Calculated properties

- Au4MnSe4 (I-42m): DFT-PBEsol lowest optical phonon at the zone centre (negative if imaginary) 20.11 cm⁻¹
- BiNbO4 (P-1), Nb self-interstitial (Nb_i): r2SCAN with HSE06 band edges (remark: further charges may be stable) unpaired electrons (charge +5) 0.00, unpaired electrons (charge +4) 1, unpaired electrons (charge +3) 0.00, unpaired electrons (charge 0) 1, unpaired electrons (charge -1) 0.00
- HfTiO4 (P2/c): GW (G0W0 from r2SCAN) theoretical least direct gap 5.37 eV, quasiparticle weight at valence top 0.76, quasiparticle weight at conduction bottom 0.75, theoretical band gap with spin-orbit coupling 5.10 eV, theoretical least direct gap with spin-orbit coupling 5.36 eV; vs experiment: HfTiO4 (orthorhombic, Pbcn): optical gap = 3.42 eV (nanostructure, nanocrystalline sputtered film, allowed indirect transition, optical transmission)
- Sr2CaAuN (P4/mmm): r2SCAN+rVV10 wavelength (dip in reflectance) 560 nm, reflectance (dip in reflectance) 17 %
- Mo2Se3S (P3m1), substitutional vanadium impurity at the Mo site, site 1a at 0 0 0, in the growth that favours it most: r2SCAN+rVV10 with HSE06 band edges formation energy with Fermi level at valence band top (charge 0) 0.44 eV, formation energy with Fermi level at valence band top (charge -1) 0.52 eV
- Ta2Be3Al (P6_3/mmc): DFT-r2SCAN mean Bader basin volume (Ta) 17.8 Å³, mean Bader basin volume (Be) 7.5 Å³, mean Bader basin volume (Al) 16.8 Å³
- Ti5Zn2In (I4/mmm): DFT-r2SCAN elastic constant (C11) 156 GPa, elastic constant (C12) 91.8 GPa, elastic constant (C13) 89.9 GPa, elastic constant (C33) 139 GPa, elastic constant (C44) 92.4 GPa, elastic constant (C66) 91.6 GPa
- ErSi2 (P6/mmm): HSE06+D3 volume 17.5 Å³/atom
- C2/m In2Ge2O7(010) on P42/nmc HfO2(001): r2SCAN+rVV10 with HSE06 band edges valence offset (film less substrate) 0.15 eV, conduction offset (film less substrate) -2.28 eV
- Ti3N2 (R-3c): DFT-r2SCAN absorption of a small sphere in water (400 to 700 nm) 15 μm²/μm³, absorption of a small sphere in water (700 to 1350 nm) 6.2 μm²/μm³
- NiAs-type AlAs (P63/mmc), +1% uniaxial strain along [0001]: DFT-r2SCAN volume 18.1 Å³/atom; vs experiment: unstrained AlAs (F-43m): volume = 22.67 Å³/atom (diffraction)
- Ba2YF7 (Pnma): DFT-r2SCAN volume 19.9 Å³/atom
- SrCa2O3 (P-3m1), free holes: HSE06 + spin-orbit coupling Seebeck coefficient at 600 K (doping 1e+18 per cm³) 754 μV/K, Seebeck coefficient at 600 K (doping 1e+19 per cm³) 556 μV/K, Seebeck coefficient at 600 K (doping 1e+20 per cm³) 360 μV/K, Seebeck coefficient at 600 K (doping 1e+21 per cm³) 181 μV/K
- Na(110) [Im-3m] on PrMg2(110) [Fd-3m]: r2SCAN+rVV10 work of separation 0.950 J/m², shortest distance across 3.15 Å, contact potential -0.636 eV
- HfZr6Nb (Amm2): DFT-r2SCAN elastic constant (C55) 38.4 GPa, elastic constant (C66) 44.1 GPa
- K2PrIO6 (Fm-3m): DFT-r2SCAN distance to the next valence band 0.00 eV
- Nb12Ga3Sn (Pmmm): DFT-r2SCAN states at the Fermi level per eV per atom of its element (Nb 4d) 1.50, states at the Fermi level per eV per atom of its element (Ga 4s) 0.044, states at the Fermi level per eV per atom of its element (Ga 4p) 0.42, states at the Fermi level per eV per atom of its element (Sn 5s) 0.028, states at the Fermi level per eV per atom of its element (Sn 5p) 0.41
- Bi3IrSi4Te12 (R3), neutral Bi-site vacancy (V_Bi), Bi-rich: r2SCAN+rVV10 defect formation energy 1.92 eV
- MgIn2Te4 (R-3m), wavelength: 850, thickness: 1500, diameter: 30, bias: 3, gap: HSE06, bands: hse06: HSE06, with r2SCAN's spin-orbit correction theoretical band gap in the photodiode 0.88 eV
- Na2VO(SO4)2 (P2_12_12_1): r2SCAN+U energy above hull 0.0 meV/atom, density 2.83 g/cm³
- GeSi2O6 (C2/c), substitutional N impurity at the O site (N_O), site 8f at 0.11 0.3 0.15, in the growth that favours it most: r2SCAN with HSE06 band edges (remark: further charges may be stable) formation energy with Fermi level at valence band top (charge 0) 3.12 eV, formation energy with Fermi level at valence band top (charge -1) 6.68 eV
- Bi2SbSe3 (P-3m1): r2SCAN+rVV10 band centre from the Fermi level (filled shells, Sb 5p) -2.76 eV, electrons per atom (filled shells, Se 4p) 4.5, band centre from the Fermi level (filled shells, Se 4p) -3.22 eV
- Pa-3 FeS2(100) on I41/a BaWO4(001): r2SCAN+rVV10 work of separation 1.18 J/m², shortest distance across 2.10 Å, interface dipole 1.07 eV
- ZrGaAl (Pnma), neutral Al-on-Zr antisite (Al_Zr), 24-atom cell: DFT-HSE06 density of states within about 0.4 eV of the Fermi level 0.294 states/eV per atom